Ti₆InSb in Pm3̄
functional: r²SCAN
site moments (Ti): 0.82 μB
site moments (Sb): -0.05 μB

Y₄IrAl in F4̄3m
functional: r²SCAN
colour CIELAB (L*): 77
colour CIELAB (a*): -3
colour CIELAB (b*): -4
colour CIELAB (C*): 5

GaAl₂P₂As in I4̄m2, (001) plane strained biaxially by +4.5%
functional: PET-OMAD-S (machine-learned potential)
energy relative to the unstrained cell: 27.38 meV/atom
mean in-plane stress, positive in tension: 4.464 GPa

Sn₃GeO₈ in Cm, Geᵢ⁰, simulation box of 36 atoms
functional: r2SCANh
remark: doubtful: the moment doesn't fit the electron count, so bands are partly filled on this k-mesh
theoretical widest gap near the Fermi level: 2.138 eV
theoretical gap between filled and empty levels: 0.000 eV
net spin moment of the cell: 0.750 μB
largest spin moment on one atom: 0.197 μB

LiPa3O8 in Pm-3m
functional: r²SCAN
theoretical band gap: 2.8 eV

Heusler Mn₂VAl in Fm3̄m
functional: AM05
spin moment of Mn: 1.26 μB
spin moment of V: 0.58 μB
observed: ordered moment 1.5 μB (L21, for Mn, 298 K, neutron powder diffraction), ordered moment 0.9 μB (for V, by neutron diffraction)

AgAl₂F₇ in P1̄
functional: HSE
theoretical least direct gap: 4.83 eV

Ta₂Mo₃ in P4/mmm
functional: r²SCAN
elastic constant (C11): 427 GPa
elastic constant (C12): 161 GPa
elastic constant (C13): 159 GPa
elastic constant (C33): 423 GPa
elastic constant (C44): 75.8 GPa
elastic constant (C66): 75.8 GPa

HfRh₄Zn₂Al in P4/mmm
functional: r²SCAN
superconducting temperature at other mu star (0.10): 0.00 K
superconducting temperature at other mu star (0.16): 0.00 K

Y₆BiAs₃P₂ in C2/m
functional: r2SCAN+rVV10
bulk modulus: 81 GPa

NbS₂Br₂ in C2/m
functional: r2SCAN+rVV10
highest phonon frequency: 595 cm-1
mean phonon frequency: 211 cm-1
Debye temperature of the mean phonon frequency: 406 K
widest phonon gap: 222 cm-1
zero point energy: 39.3 meV/atom
isochoric specific heat at 298 K: 0.353 J/(g K)

MoAl5 in P6322, holes
functional: HSE06 with spin–orbit coupling
Seebeck coefficient at 600 K (doping 1e+21 per cm³): 3 μV/K